Computed values

crystal; space group; case; experiment; functional; remark; result
orthorhombic VO2; Pca21, no. 29; -; -; r2SCAN+U; -; effective mass of electrons 2.00 m0
orthorhombic Rb2ZnGe2O6; C2221, no. 20; -; -; r2SCAN meta-GGA; -; "distance to the convex hull 0.0 meV per atom; E_coh 4.43 eV per atom; ρ 4.44 g cm⁻³"
CaNi4Al8; I4/mmm; -; -; r2SCAN meta-GGA; -; "reflection dip wavelength λ_dip 600 nm; R at the reflectance dip 44 %"
monoclinic Nb4Pt; C2/m, no. 12; -; -; RPA@r2SCAN; -; E_f -0.24 eV per atom
Na2BSO4F3; P-1; -; -; HSE06 hybrid DFT; -; "ε_∞ 2.02; refraction index 1.42; optical anisotropy Δn 0.016; sub-bandgap reflectance 0.030; optical polarizability 7.86 Å³ per formula unit"
TaNbV4; F-43m; -; -; r2SCAN meta-GGA; -; E_f -0.08 eV per atom
interface of Ge0.9375Si0.0625 with Ge0.8125Si0.1875 (substrate: Ge(001)); -; -; -; HSE06 + SOC; -; "conduction band offset E_c(second layer) − E_c(first layer) -0.012 eV; valence band offset E_v(first layer) − E_v(second layer) 0.075 eV; calculated band gap of the first layer 0.760 eV; calculated band gap of the second layer 0.824 eV"
1:2 ordered perovskite Ba3MgTa2O9; -; -; -; r2SCAN meta-GGA; -; "rms vibrational amplitude of barium along a single axis at T = 0 K 0.035 angstrom; rms vibrational amplitude of magnesium along a single axis at T = 0 K 0.050 angstrom; rms vibrational amplitude of tantalum along a single axis at T = 0 K 0.026 angstrom; rms vibrational amplitude of oxygen along a single axis at T = 0 K 0.057 angstrom"
YSc5Ru4; P4/mmm; -; -; r2SCAN meta-GGA; -; "imaginary part of the interband dielectric function at 0.5 eV 83; imaginary part of the interband dielectric function at 0.75 eV 44; imaginary part of the interband dielectric function at 1 eV 27; imaginary part of the interband dielectric function at 1.25 eV 16; imaginary part of the interband dielectric function at 1.5 eV 12; imaginary part of the interband dielectric function at 2 eV 11"
Sc5Se4; I4/m; -; -; r2SCAN meta-GGA; metallic, and in good metals electrons carry most of the heat; "Pugh ratio (K/G) 2.44; longitudinal acoustic velocity 4.75 km s⁻¹; transverse elastic wave velocity v_t 2.44 km s⁻¹; mean sound speed 2.74 km s⁻¹; Debye characteristic temperature 286 K; minimum lattice contribution to the thermal conductivity 0.66 W/m·K"
monoclinic ordered Hg0.5Zn0.5Se; Cm, no. 8; p-type carriers; -; HSE06 + SOC; -; "thermopower S with 1e+18 carriers/cm³ at 600 K 556 uV/K; thermopower S with 1e+19 carriers/cm³ at 600 K 362 uV/K; thermopower S with 1e+20 carriers/cm³ at 600 K 196 uV/K; thermopower S with 1e+21 carriers/cm³ at 600 K 81 uV/K"
monoclinic YSnF7 (100); P21/c, no. 14; top layer F, then F, from the bulk band edges; -; r2SCAN meta-GGA; -; VBM depth below vacuum 11.08 eV
LiYbPb; P-6m2; -; volume 25.42 Å³/atom (293 K, diffraction); r2SCAN meta-GGA; -; atomic volume 24.7 Å^3/atom
orthorhombic Ga2AsN; Pmc21, no. 26; -; -; DFT (PBEsol); -; "density of states N(E) averaged over approximately E_F ± 0.4 eV 0.068 states/eV per atom; excess enthalpy over a mechanical mixture of P63mc GaN and P63mc GaAs 217.4 meV per atom"
tetragonal Ni4CuAl3; P4/mmm, no. 123; -; -; r2SCAN meta-GGA; -; "real part of the relative permittivity at 633 nm -5.9; imaginary part of the dielectric function at 633 nm 12"
rhombohedral RbTl(SO4)2; R32, no. 155; -; -; r2SCAN meta-GGA; -; ρ 4.46 g cm⁻³
MgTi3V5O16; P1; -; -; HSE06 hybrid DFT; -; calculated E_g^dir 1.27 eV
monoclinic ordered BeZn0.5Cd0.5Te2; Pc, no. 7; -; -; HSE06 hybrid DFT; without LO-TO splitting; maximum zone-center phonon frequency (no LO-TO splitting) 464 cm^-1
cubic W; Pm-3n, no. 223; single silicon impurity atom; -; r2SCAN meta-GGA; it replaces W; "solution energy relative to the elemental solute 0.14 eV; volume change -4.6 Å³ per solute atom"
tetragonal TbBi2O4Br; P4/mmm, no. 123; vacancy on the Tb sublattice; -; DD-RSH-CAM; "further charges may be stable; 4f levels left out"; "(+3/+2) defect level below the bottom of the conduction band 2.44 eV; (+1/0) defect level above the top of the valence band 1.15 eV; (+1/0) defect level below the bottom of the conduction band 1.69 eV"
orthorhombic CoAlGe; Pnma, no. 62; -; -; r2SCAN meta-GGA; -; "intraband plasma frequency 3.83 eV; √⟨v_F²⟩ 3.94 ×10⁵ m/s; ρλ 14.6 ×10⁻¹⁶ Ω m²; minimum plasma frequency 3.73 eV; ħω_p (max) 3.97 eV; resistivity × MFP along the best axis 13.3 ×10⁻¹⁶ Ω m²"
monoclinic Cs2TeBr3Cl3; Cm, no. 8; -; -; DFT (PBEsol); doubtful: it relaxed to a cell whose proportions differ from the given one's by over 8%; E_f -1.33 eV per atom
hexagonal Ra2PbTiO6; P63/mmc, no. 194; -; -; HSE06 hybrid DFT; -; calculated E_g^dir 1.87 eV
cubic AuCdSb; F-43m, no. 216; -; -; r2SCAN meta-GGA; -; calculated bandgap energy 0.00 eV
Sr2Ca2P2O; I4/mmm; -; -; r2SCAN meta-GGA; -; "rms displacement of Sr along c at 298 K 0.087 angstrom; rms displacement of Sr perpendicular to c at 298 K 0.108 angstrom; rms displacement of Ca along c at 298 K 0.108 angstrom; rms displacement of Ca perpendicular to c at 298 K 0.088 angstrom; rms displacement of P along c at 298 K 0.085 angstrom; rms displacement of P perpendicular to c at 298 K 0.092 angstrom"
orthorhombic SnWO4 (100); Pnna, no. 52; -; -; r2SCAN meta-GGA; -; E_surf 0.37 J/m2
rhombohedral Ba3MgUS6; R-3c, no. 167; for T = 300 K; -; r2SCAN+rVV10; -; "percentage ratio of third-order to harmonic forces under classical thermal sampling 17; percentage of the inverse lifetime of heat-carrying phonons due to four-phonon collisions 4; wave-like tunneling share of κ_L in percent 11"
Ni6AuZnN2; Fm-3m; -; -; r2SCAN meta-GGA; -; total spin mag. moment incl. SO coupling 0.29 μB per formula unit
orthorhombic BaNi2Al5; Immm, no. 71; -; -; r2SCAN meta-GGA; -; "Ba 5d partial density of states at the Fermi level per eV per Ba atom 0.31; Ni 3d partial density of states at the Fermi level per eV per Ni atom 0.27; Al 3p partial density of states at the Fermi level per eV per Al atom 0.25"
SrCO3; R3m; +1% uniaxial strain along [1-100]; unstrained SrCO3 (Pnma): volume 12.84 Å³/atom (diffraction); DFT (PBEsol); -; atomic volume 12.7 Å^3/atom
monoclinic SiO2; P21/c, no. 14; electron transport; -; r2SCAN + SOC; -; "thermopower S with 1e+18 carriers/cm³ at 600 K -503 uV/K; thermopower S with 1e+19 carriers/cm³ at 600 K -307 uV/K; thermopower S with 1e+20 carriers/cm³ at 600 K -131 uV/K"
monoclinic ZrO2; -; vacancy-mediated Zr self-diffusion, net charge -4; -; RPA+ on HSE06's orbitals; not checked against measurements; hopping barrier ΔE_m for the shortest site-to-site jump (3.35 Å) 2.13 eV